Simulation summary

* RhCeAs (space group Pnma, #62): r2SCAN volume 20.2 Å³ per atom; vs experiment: volume 19.92 Å³/atom (diffraction)
* LaY3Co2In2 (space group Cm), +1% biaxial strain in the (001) plane: PET-OMat-S (machine-learned potential) volume 25.2 Å³ per atom
* GaSeBr7 (space group Pc): r2SCAN+rVV10 volume 33.4 Å³ per atom; vs experiment: volume 33.69 Å³/atom (208 K, diffraction)
* calcium magnesium nitride (CaMg2N2) (space group P-3m1, #164): HSE06 volume 13.0 Å³ per atom